Zn2(BO3)(OH) (space group P21) / r2SCAN / bulk modulus K 29 GPa
TiIr2 (space group Cmmm) / PBEsol / bulk modulus K 293 GPa
Pt$_{2}$IrMg$_{8}$ (space group C2/m) / r2SCAN / bulk modulus K 64 GPa
VCr$_{2}$O$_{6}$ (space group P4$_{2}$/mnm) / r²SCAN+U / bulk modulus K 236 GPa
In$_{2}$AuTi$_{3}$ (space group P4/mmm) / r2SCAN / bulk modulus K 119 GPa
CaSi3 (space group I4/mmm) / r2SCAN / bulk modulus K 61 GPa
RhMnP (space group P$\bar{6}$2m) / r2SCAN / bulk modulus K 170 GPa; vs measured: bulk modulus 213.5 GPa (high-pressure X-ray diffraction)
Sc$_{8}$CAs$_{3}$Te$_{4}$ (space group R$\bar{3}$m) / r2SCAN / bulk modulus K 84 GPa